First-principles data

Compound; Symmetry; System; Functional; Remark; Result; observed
GaAlS3 (gallium aluminum sulfide); No. 9; for T = 300 K; r²SCAN; -; "third-order anharmonic force in classically sampled thermal configurations as a percent of the harmonic force 17; 100 × τ_4ph⁻¹/τ_total⁻¹ for heat-carrying modes 11; percentage contribution of tunneling to thermal conductivity 1"; -
KLiYF5 (potassium lithium yttrium fluoride); No. 14; mobile electrons; HSE06 + spin-orbit coupling; -; "thermopower at 900 K for a doping level of 1e+18 cm⁻³ -578 uV/K; thermopower at 900 K for a doping level of 1e+19 cm⁻³ -381 uV/K; thermopower at 900 K for a doping level of 1e+20 cm⁻³ -192 uV/K"; -
Y3ReO7 (yttrium rhenium oxide); No. 20; -; r²SCAN; -; "calculated direct gap E_g^dir 0.60 eV; calculated energy gap including spin-orbit interaction 0.51 eV"; -
SrCl2·2H2O; No. 15; -; r2SCAN+rVV10; -; "average self-force constant of Sr 93 N/m; average self-force constant of O 542 N/m; average self-force constant of H 259 N/m; average self-force constant of Cl 54 N/m"; -
Pb2Sb2S5; Pnma; -; r2SCAN+rVV10 shifted to the HSE06 gap; -; "calculated onset–gap separation (E_onset − E_gap) 0.11 eV; absorption threshold for vertical transitions at α = 10 μm⁻¹ 2.10 eV; optical absorption coefficient for vertical transitions at a wavelength of 589 nm 10 per μm; ideal solar cell efficiency for a 0.5 μm thick absorber with direct absorption only 27.3 %"; -
Ba3Sc2O5Se; No. 123; -; r²SCAN; -; heat of formation -3.26 eV atom⁻¹; -
spinel ZnFe2O4; -; -; r2SCAN+U; without LO-TO splitting; highest-frequency Γ mode without LO–TO splitting 663 1/cm; highest zone-centre phonon 647 cm⁻¹ (spinel, 300 K, Raman spectroscopy)
HgZnS2 (mercury zinc sulfide); No. 8; -; r²SCAN; -; "wavenumber of the most intense infrared band 233 1/cm; intensity of the strongest IR band 398 km/mol; total infrared intensity 1327 km/mol; frequency of the highest polar LO mode 328 1/cm"; -
Li4BaP2 (lithium barium phosphide); No. 166; -; r²SCAN; -; mean atomic volume 19.1 Å3/atom; -
ordered Ti2Te2.5S0.5; No. 12; -; r²SCAN; -; calculated band gap 0.00 eV; -
intermetallic ZrNbSn; No. 139; Pb on the Sn site (Pb(Sn)), substituted fraction x = 1/10; OFR2; -; D(E) averaged from about 0.4 eV below to about 0.4 eV above E_F 0.608 states/eV per atom; -
BaNi2S3 (barium nickel sulfide); No. 92; -; r²SCAN; -; "elastic constant C11 76.0 GPa; elastic constant C12 62.6 GPa; elastic constant C13 36.3 GPa; elastic constant C33 104 GPa; elastic constant C44 12.1 GPa; elastic constant C66 6.3 GPa"; -
CdHgSTe; No. 160; under biaxial strain of -2.4% in the (10-10) plane; HSE06; -; mean atomic volume 29.6 Å3/atom; -
C18H8CuF4N2O4; P-1; -; r2SCAN+rVV10; -; "formation energy relative to the convex hull 303 meV per atom; E_coh per atom 5.42 eV atom⁻¹; ρ 2.03 g/cm³"; -
intermetallic HfRh4Zn2Ga; No. 123; -; r²SCAN; -; "reflectance at 450 nm 48 %; reflectance at 550 nm 51 %; reflectance at 633 nm 47 %; reflectance at 650 nm 48 %"; -
intermetallic CaPd2In7; No. 139; neutral In on the Pd site (In(Pd)), 30-atom host supercell, chemical potentials taken from the elemental phases; HSE06; doubtful: it includes the strain energy of another functional's geometry; energy of formation 2.10 eV; -
ScAgSe2 (scandium silver selenide); No. 160; uniaxial strain ε = +1.5% along [0001]; MS-B86bl; -; "E_strained − E_unstrained 1.400 meV per atom; uniaxial tensile stress (negative in compression) 1.319 GPa"; -
intermetallic Ta4Au; No. 69; -; EAM (force field); doubtful: it relaxed to a cell whose proportions differ from the given one's by over 8%; frequency of the lowest Γ-point optical mode (negative values denote imaginary frequencies) 29.81 1/cm; -
Zn2HgS3 (zinc mercury sulfide); No. 24; -; Stillinger-Weber (force field); without LO-TO splitting; highest-frequency Γ mode without LO–TO splitting 507 1/cm; -
Mg2Sn2AsP3; No. 5; -; r2SCAN+rVV10 and r2SCAN; -; "elastic constant C44 36.3 GPa; elastic constant C55 24.6 GPa; elastic constant C66 38.8 GPa; elastic constant C15 -11.8 GPa; elastic constant C25 1.1 GPa; elastic constant C35 9.4 GPa"; -
BaCa2In6O12 (barium calcium indium oxide); No. 174; -; r²SCAN; -; electron effective mass m* 0.28 mₑ; -
Pb4MgS3Se2; No. 107; -; vdW-DF3-opt1; -; heat of formation -0.75 eV atom⁻¹; -
InGa4N4Sb; No. 8; -; SevenNet-l3i5 (machine-learned potential); -; heat of formation -0.02 eV atom⁻¹; -
ZrV2Ga2; I4/mmm; -; r²SCAN; -; heat of formation -0.41 eV atom⁻¹; -